In the lab, BP (F-43m) shows a static permittivity of 11. Calculations on c-boron monophosphide with r2SCAN yield a total (electronic + ionic) dielectric constant of 8.8. With PBEsol, at the ground state's structure, we obtain for Y2MgS4 (Pnma, #62) a Ce(III) 5d level depth below EC (est.) of 0.48 eV.